Calculated properties

Crystal & Symmetry & System & Theory & Remark & Result & experiment \\
\hline
Cu$_{2}$CsSb & P4/nmm, #129 & - & vdW-DF3-opt2 & - & V/N 29.5 Å³ per atom & - \\
film of Pmn2$_{1}$ Ag$_{3}$PS$_{4}$(010) on P6$_{3}$mc ZnS(10$\bar{1}$0) [4H polytype] & - & - & r2SCAN+rVV10 & - & ideal work of separation (W$_{sep}$) 0.509 J/m^2; shortest interatomic distance across the interface 2.42 Å; interface dipole Δ -0.215 eV & - \\
Ga$_{2}$InCuLa & Imm2, #44 & - & r²SCAN & - & theoretical bandgap energy 0.00 eV & - \\
HfSiO$_{4}$ & Cmmm, #65 & - & mBJ & - & electron effective mass 0.62 m0 & - \\
LiO & P$\bar{6}$2m, #189 & +3% uniaxial strain along [1-100] & HSE06+BSE & - & lowest direct exciton binding energy 3.274 eV & - \\
Ga$_{3}$Ir$_{2}$Mg$_{2}$ & C2/m, #12 & - & r²SCAN & - & density of states N(E) averaged over approximately E$_{F}$ ± 0.2 eV 0.357 states/eV per atom & - \\
LaNi2Cu9 & I41/amd & - & r²SCAN & - & CIELAB lightness L* 82; CIELAB a* (+ red, − green) 2; CIE 1976 b* coordinate 2; C* value in CIELAB color space 3 & - \\
VAg$_{3}$S$_{4}$ & P$\bar{4}$3m, #215 & - & r2SCAN+rVV10 shifted to the HSE06 gap & - & α$_{dir}$(589 nm) 0.11 per μm; photovoltaic efficiency limit of a 0.5 μm film from direct optical transitions 15.7 % & - \\
Cd$_{4}$HgSe$_{5}$ & P3m1, #156 & - & r2SCAN+SOC & - & spin splitting of the valence band 0.00 meV; conduction band spin-splitting energy 0.00 meV; conduction-band spin-splitting coefficient α 0.11 eV Å & - \\
chalcopyrite Ga$_{2}$AsP & I$\bar{4}$2d, #122 & C$_{\mathrm{As}}$ defect, in the growth that favours it most & r2SCAN with HSE06 band edges & - & formation energy E$_{f}$ of the defect with charge 0 for a Fermi level at the top of the valence band 2.30 eV; formation energy E$_{f}$ of the defect with charge -1 for a Fermi level at the top of the valence band 2.34 eV & - \\
Hg$_{2}$MgS$_{3}$ & Imm2, #44 & Li$_{\mathrm{Hg}}$ defect & r2SCAN+rVV10 with HSE06 band edges & further charges may be stable & (+/-) CTL above the VBM 0.03 eV; (+/-) CTL below the CBM 1.50 eV & - \\
In$_{2}$CuAsS$_{2}$(0 0 1) & I$\bar{4}$m2, #119 & top layer half a layer of Cu, then S & r²SCAN & - & perpendicular relaxation of the outermost copper atoms away from the slab's central plane -1.04 Å & - \\
MgSc2Pd3 & P4/mmm & at 5 GPa & MACE-MPA-0 (machine-learned potential) & - & V/N 16.7 Å³ per atom & - \\
Bi$_{4}$O$_{5}$I$_{2}$ & P2$_{1}$, #4 & - & r²SCAN & - & V/N 22.1 Å³ per atom & volume = 21.48 Å³/atom (diffraction) \\
BaBiS2F & P4/nmm & - & r2SCAN+rVV10 & - & band gap pressure coefficient -20.5 meV/GPa; theoretical dE_g/d ln V 1.13 eV; theoretical direct-gap volume deformation potential a$_{V}$ 0.95 eV; bulk modulus 55.2 GPa & - \\
Mg$_{3}$HgS$_{2}$Te$_{2}$ & R3m, #160 & - & PBEsol & doubtful: the gap is so narrow that the bands may be inverted & hole effective mass (harmonic mean over directions) 0.146 m0 & - \\
MnSF & P3m1, #156 & - & HSE06 & not the ground state & density of states N(E) averaged over approximately E$_{F}$ ± 0.2 eV 0.216 states/eV per atom; DOS spin polarization near E$_{F}$ 100 %; maximum spin magnetic moment on a single atom 4.088 μB & - \\
InAuLa$_{2}$Te$_{5}$ & Cmc2$_{1}$, #36 & - & r2SCAN+rVV10 & - & Au–Te nearest-neighbor distance 2.66 Å; In–Te nearest-neighbor distance 2.81 Å; La–Te nearest-neighbor distance 3.28 Å & - \\
PdSr$_{3}$Na & I4mm, #107 & - & HSE06 & - & bulk modulus K 14 GPa & - \\
NiSb$_{2}$(0 1 0) & Pnnm, #58 & top layer Sb, then Ni & r²SCAN & - & isotropic surface stress f (tensile positive) 0.4 N/m & - \\
SnZrO$_{4}$ & Cmmm, #65 & - & r²SCAN & - & high-frequency edge of the phonon DOS 770 cm-1; mean phonon frequency 367 cm-1; equivalent Debye temperature for the first phonon frequency moment 704 K; maximum phonon gap 0 cm-1; ZPE 68.2 meV per atom; constant-volume specific heat capacity at 298 K 0.414 kJ/(kg K) & - \\
Cu$_{2}$PrSi$_{2}$ & I4/mmm, #139 & - & r²SCAN & - & Fermi-level density of states 0.24 per eV per atom & - \\
SnSe2 & I-42d & at 600 K & r2SCAN+rVV10 & - & percentage ratio of third-order to harmonic forces under classical thermal sampling 26; 100 × τ$_{4ph}$⁻¹/τ$_{total}$⁻¹ for heat-carrying modes 28; coherences' conductivity κ$_{C}$ as a percentage of total lattice thermal conductivity 15 & - \\
NbMoVS$_{6}$ & - & neutral Va$_{\mathrm{S}}$ defect (next to 1 Nb and 2 V) in a sheet, 27-atom cell & HSE06 & - & net spin magnetization integrated over the cell 4 μB; maximum spin magnetic moment on a single atom 1.097 μB & - \\
FeMn$_{2}$Ta$_{3}$ & P4/mmm, #123 & - & r²SCAN & - & logarithmic volume derivative of the magnetic moment 2.39; bulk modulus 240 GPa & - \\
Sr8Mn2FeN8 & C2/m & - & r²SCAN & - & spin polarization at the Fermi level 100 % & - \\
AmFeBaNaO$_{6}$ & F$\bar{4}$3m, #216 & - & r2SCAN+U & - & effective valence band density of states (300 K) 8.5e+20 cm^-3; energy separation to the next valence band of the same spin 0.00 eV; energy separation between the spin-up and spin-down valence-band maxima 0.47 eV & - \\
La3Pt7Au2 & R-3m & - & r²SCAN & metallic, and in good metals electrons carry most of the heat & K/G 3.16; longitudinal wave velocity 3.84 km s⁻¹; transverse elastic wave velocity v$_{t}$ 1.81 km s⁻¹; average acoustic velocity 2.04 km s⁻¹; Debye temperature 224 K; κ$_{L}$,min 0.57 W m⁻¹ K⁻¹ & - \\
Chevrel-phase Mo$_{6}$SnSe$_{8}$(01$\bar{1}$2) & - & top layer Se, then half a layer of Se and Mo & r²SCAN & - & specific surface energy 0.40 J/m^2 & - \\
Cu$_{6}$PtPdBa$_{2}$ & R$\bar{3}$m, #166 & - & r²SCAN & - & Ba 5d projected DOS at the Fermi level (states/eV per Ba atom) 0.075; Pd 4d projected DOS at the Fermi level (states/eV per Pd atom) 0.040; Pt 5d projected DOS at the Fermi level (states/eV per Pt atom) 0.050; Cu 3d projected DOS at the Fermi level (states/eV per Cu atom) 0.023 & - \\
AuRh$_{2}$Cr & P4/mmm, #123 & - & r²SCAN & - & optical reflectivity R at 450 nm 63 %; optical reflectivity R at 550 nm 73 %; optical reflectivity R at 633 nm 72 %; optical reflectivity R at 650 nm 73 % & - \\
Zn$_{5}$Cu$_{2}$Ir & I4/mmm, #139 & - & r²SCAN & - & spectral extent of optical hyperbolicity 0.00 eV; mean interband ε″ (800–2500 nm) 30 & - \\